The first ionization potential of Pt is 864 kJ/mol. The first ionization potential of Ra is 509 kJ/mol. The first ionization potential of Nd is 533 kJ/mol. For Ti, the first ionization potential is 659 kJ/mol. What is the first ionization potential of Pb? It is 716 kJ/mol. The first ionization potential of B is 801 kJ/mol.